Calculations on SnCu2 in I4/mmm, No. 139 with GGA-PBEsol yield a volume of 15.2 Å³ per atom.

With GGA-PBEsol, we obtain for chalcopyrite Ga2PAs in I-42d a longitudinal speed of sound in a polycrystal of 5.272 km/s, a transverse speed of sound in a polycrystal of 3.173 km/s and an elastic Debye temperature of 376.8 K.

With HSE, we obtain for BiAlTeO6 in P6_322, No. 182 a volume of 12.4 Å³ per atom.

Calculations on a two-dimensional crystal of PbTiCl6 in R3, No. 146 (number of layers: 1) with DFT-LDA yield a cleavage energy of 0.19 J/m².

With PBEsol on HSE06 bands + SOC, we obtain for half-Heusler HfPtGe in F-43m (+0.8% uniaxial strain along [001]) an electron mobility at 300 K (mean over directions) of 65.94 cm²/(V s), an electron mobility at 300 K (along the stress) of 72.53 cm²/(V s), an electron mobility at 300 K (across the stress, on average) of 62.63 cm²/(V s), a hole mobility at 300 K (mean over directions) of 207.1 cm²/(V s), a hole mobility at 300 K (along the stress) of 201.3 cm²/(V s) and a hole mobility at 300 K (across the stress, on average) of 210.0 cm²/(V s).

With r²SCAN+rVV10, we obtain for Fe2B2O5 in P-1 a largest atomic moment of 3.38 μB, a magnetisation of 0.00 T and a lead of parallel spins over the best other order of -7 meV per magnetic atom.

With r²SCAN with the coupling to phonons, we obtain for Pt6ZnGa in Fm-3m, No. 225 a Sommerfeld coefficient γ in r2SCAN of 23.89 mJ/(mol K²).

With GGA-PBEsol, we obtain for Hf2TiCN2 in P-3m1 a lowest optical phonon at the zone centre (negative if imaginary) of 119.3 cm⁻¹, a resistivity from phonons at 300 K (in the basal plane) of 23.32 μΩ cm, a resistivity from phonons at 300 K (along c) of 21.15 μΩ cm, an electron-phonon coupling constant λ of 0.674 and an electrons' mean free path at 300 K of 5.031 nm.

Calculations on ZnAl2O4 spinel in Fd-3m (at 12 GPa) with GGA-PBEsol yield a volume of 9.0 Å³ per atom. Experimentally, ZnAl2O4 (Fd-3m) at ambient pressure has a volume of 9.44 Å³/atom (diffraction).

With r²SCAN+D3, we obtain for PH2Cl3 in P1, No. 1 a density of 1.79 g/cm³.

Calculations on SnPb2S2Se in I4/mmm, No. 139 with GGA-PBE yield a formation energy of -0.50 eV per atom.

With PET-OMAD-S (machine-learned potential), we obtain for Hf2TiB6 in R-3m, No. 166 a bulk modulus of 232 GPa.

With r²SCAN, we obtain for LaFe2Si2 in I4/mmm, No. 139 a formation energy of -0.48 eV per atom.

With GGA-PBEsol, we obtain for oldhamite (CaS) a bulk modulus of 62 GPa. Experiment gives it a bulk modulus of 64 GPa (high-pressure equation of state).

With GGA-PBE, we obtain for CuCl2 in C2/m, No. 12 a magnetic moment of 0.00 μB per atom.

With r²SCAN, we obtain for GaAlO3 in R-3c, No. 167 a lowest optical phonon at the zone centre (negative if imaginary) of -175.9 cm⁻¹.